{"compound": "monoclinic Tl2Te", "space_group": "#12", "system": "using the In2Te cell parameters", "method": "DFT-PBEsol", "remark": "without LO-TO splitting", "highest phonon wavenumber at q = 0 (without LO–TO splitting) [cm-1]": 111}
{"compound": "hexagonal CsCaCO3F", "space_group": "#187", "method": "DFT (r2SCAN)", "average volume per atom [Å³/atom]": 16, "lab value": "CsCaCO3F (P-62m): volume 16.19 Å³/atom (293 K, diffraction)"}
{"compound": "garnet Li3Y3Te2O12", "method": "hybrid DFT (HSE06)", "average volume per atom [Å³/atom]": 12}
{"compound": "1T-HfSe2", "space_group": "P-3m1", "method": "r²SCAN+rVV10", "mass density [g/cc]": 7.38, "atomization energy per atom [eV atom⁻¹]": 5.58, "lab value": "density 7.46 g/cm³"}